Calculated properties

When trigonal SrGaGeH (01-11) (P3m1) (top layer Ga, then Sr, from the bulk band edges) is calculated with DFT (r2SCAN), the surface ionization energy is 3.96 eV.

When orthorhombic LaAuSbBi (Pmm2) (uniaxial strain ∥ [001]: -1%) is calculated with DFT (r2SCAN), the volume is 27.3 Å³/atom.

When hexagonal DyPt2In (P63/mmc) is calculated with DFT (r2SCAN), the colour CIELAB (L*) is 76, the colour CIELAB (a*) is 2, the colour CIELAB (b*) is 5 and the colour CIELAB (C*) is 5.

When the 193Ir nuclear gamma resonance (NGR) spectrum of cubic ScIrCuIn (F-43m) is calculated with DFT (r2SCAN), the isomer shift against Ir metal (Ir) is 0.67 mm/s and the quadrupole splitting (Ir) is 0.00 mm/s.

We ran hybrid DFT (HSE06) on F in an interstitial position next to N on the C site in 4H-carborundum and found that its transition level above valence band (+2/0) is 0.41 eV and its transition level below conduction band (+2/0) is 2.73 eV.

We ran r2SCAN+SOC on rhombohedral LiTl2Rh3F12 (R-3m) and found that its valence spin splitting is 0.00 meV, its valence spin splitting coefficient α is 0.00 eV Å, its conduction spin splitting is 0.00 meV and its conduction spin splitting coefficient α is 0.00 eV Å.

We ran DFT (r2SCAN) on Cs2TeO4 (Pnma) and found that its hole mass (along a) is 8.4 m_e, its hole mass (along b) is 23 m_e and its hole mass (along c) is 41 m_e.

When BaSb2O6 (P-31m) is calculated with DFT (r2SCAN), the strongest infrared line is 503 cm-1, the strongest infrared line's intensity is 1897 km/mol, the total infrared intensity is 5345 km/mol and the highest polar longitudinal frequency is 681 cm-1.

When sulvanite Cu3NbS4 (P-43m) is calculated with DFT (r2SCAN), the elastic constant (C11) is 100 GPa, the elastic constant (C12) is 14.6 GPa and the elastic constant (C44) is 20.4 GPa.

We ran DFT (r2SCAN) on Y4Al2O9 (P21/c) and found that its electron mass (at 8° from the normal to the bc plane) is 0.49 m_e and its electron mass (across that direction) is 0.54 m_e.

We ran LAK on trigonal Bi4GeTe7 (P-3m1) and found that its lattice constant a is 4.503 Å and its lattice constant c is 25.496 Å. In experiments on it, a = 4.356, c = 23.928 Å (powder X-ray diffraction).

When hexagonal DyPdPb (P-62m) is calculated with DFT (r2SCAN), the mean Bader charge (Dy) is 1.58 e, the mean Bader charge (Pd) is -1.14 e and the mean Bader charge (Pb) is -0.44 e.